formula, symmetry, system, method, remark, result, measured
hcp Y, P63/mmc, -, MEAM (force field), -, volume per atom 33.2 Å³ per atom, volume = 33.18 Å³/atom (diffraction)
Na3MoO4Cl, P-43m, -, r²SCAN, without LO-TO splitting, highest Γ-point phonon frequency 912 cm-1, -
ordered InSe0.5S0.5, #186, "two-dimensional structure, 3 layers", PET-OMat-S+D3(BJ) (machine-learned potential), -, energy of cleavage 0.32 J/m^2, -
Heusler LuNi2Sn, #225, -, r²SCAN, -, average 700–1350 nm optical absorption per particle volume for a small spherical nanoparticle in water 5.7 μm² per μm³; average 400–700 nm optical absorption per particle volume for a small spherical nanoparticle in water 19.9 μm² per μm³, -
LuPd2Sb, Fm-3m, -, GGA-PBEsol, without LO-TO splitting, highest Γ-point phonon frequency 131 cm-1, -
ordered LiBa0.5Ca0.5H3, #123, -, r²SCAN, without LO-TO splitting, highest Γ-point phonon frequency 1389 cm-1, -
tetradymite-type Bi2SeTe2, R-3m, -, r²SCAN+D3(BJ), -, E_f -0.34 eV per atom, "formation enthalpy = -102 kJ/mol, or -0.211 eV per atom (at 298 K, by electromotive force measurements)"
Ag2NiFeF7, #74, -, r²SCAN+U, -, volume per atom 13.2 Å³ per atom, -
YH2Br, #11, -, r²SCAN+rVV10, -, total magnetic moment per atom 0.00 μB/atom, -
LuScO3 (lutetium scandium oxide), #148, -, HSE, -, calculated band gap E_g 6.37 eV, -
LaCo2B2, I4/mmm, +3% uniaxial strain along [001], PBEsol+SOC, -, DOS near E_F (about ±0.2 eV) 0.452 states/eV per atom, -
SrH2 (strontium dihydride), #225, -, DD-RSH-CAM with spin-orbit coupling, -, calculated band gap E_g 3.01 eV, -
zinc-blende beryllium monosulfide, #216, +3% uniaxial strain along [111], GGA-PBE, -, lowest zone-centre optic mode frequency (negative when imaginary) 519.0 cm-1, -
MgMnCo4, #216, -, GGA-PBE, -, total magnetic moment per atom 1.63 μB/atom, -
LiBeBO3, #176, -, r²SCAN, -, E_f -2.64 eV per atom, -
NaTe2O6, #1, -, r²SCAN, -, static ε_r 12.5, -
ThGa2C2, #164, -, r²SCAN, -, width of the transparency window above the lowest plasmon 0.00 eV; photon-energy span of the hyperbolic band 0.39 eV; C* 5; CIELAB lightness 74; CIE a* -4; b* component in CIE L*a*b* color space 2, -
SrTl2, #194, -, r²SCAN, -, E_f -0.45 eV per atom, -
rock-salt zirconium(IV) carbide, -, -, "r²SCAN, Reuss's bound at 300 K", -, r2SCAN Reuss-averaged bulk modulus at 300 K 223.7 GPa, "bulk modulus = 223.1 GPa (rock salt, single crystal, from stiffness constants)"
α-lithium boronitride, -, -, "an independent-particle absorption spectrum (r²SCAN+rVV10, shifted to HSE06's gap)", "by direct transitions alone, 0.55 eV above the indirect gap", E(α = 1 μm⁻¹) 5.24 eV, -
Mn2SbTe, #122, -, r²SCAN, -, E_f -0.20 eV per atom, -
B3N2P, I-4m2, -, HSE06@PBE, -, calculated lowest direct bandgap 2.506 eV, -
RbNaS, #129, -, r²SCAN+rVV10, -, pressure coefficient of the mean refractive index 5.34 10⁻³ per GPa; maximum stress-optic constant C 9.01 per TPa; highest AO figure of merit for longitudinal acoustic waves 2.10 10⁻¹⁵ s³/kg; maximum n⁷p²/(ρv) for Brillouin scattering 65.9 10⁻⁹ m² s/kg, -
Y2C (yttrium hypocarbide), #166, +3% biaxial strain in the (0001) plane, GGA-PBEsol, -, lattice parameter along the a axis 3.669 Å; unit-cell parameter c 18.04 Å; mass density 4.497 g/cm^3; average nearest-neighbor distance ⟨d_NN⟩ 2.494 Å; shortest center-to-vertex distance in the Y coordination polyhedron 2.494 Å; maximum first-shell bond length around yttrium 2.494 Å, "unstrained Y2C (R-3m): a = 3.616, c = 17.965 Å"
LiPbIrF6, #82, -, r²SCAN, -, volume per atom 13.7 Å³ per atom, -
MgBe2Se3, #9, -, r²SCAN+rVV10, -, total magnetic moment per atom 0.00 μB/atom, -
PbGe5, #12, +3% uniaxial strain along [100], GGA-PBE, -, lattice parameter along the a axis 16.30 Å; length of lattice vector b 4.115 Å; unit-cell parameter c 10.09 Å; mass density 5.819 g/cm^3; average nearest-neighbor distance ⟨d_NN⟩ 2.548 Å; shortest center-to-vertex distance in the Ge coordination polyhedron 2.457 Å, -
Na2MnTeO6, #146, -, r²SCAN+U, -, E_f -1.76 eV per atom, -
LuCo3, #166, "double counting: fixed, kelvin: 600", "PBEsol+DMFT at 600 K with a fixed double counting, paramagnetic", -, band gap of the paramagnetic state from DMFT 0.0 eV; ratio of the DMFT effective mass to the band mass 1.9; Sommerfeld coefficient γ per formula unit from DMFT 39.3 mJ/(mol K²); largest long-lived local moment along one axis in paramagnetic DMFT 0.7 Bohr magnetons; maximum root-mean-square z component of the instantaneous local moment in DMFT 1.56 Bohr magnetons, -
CuHfNS, #166, -, HSE, -, calculated smallest valence-to-conduction band separation at the same k-point 2.87 eV, -
ordered CdBr1.5Cl0.5, #166, -, r²SCAN+rVV10, -, mass density 4.96 g/cm^3; formation energy with respect to competing phases 3 meV atom⁻¹; cohesive energy per atom 2.54 eV per atom, -
CsFeAl2, #129, -, GGA-PBEsol, -, E_f 0.01 eV per atom, -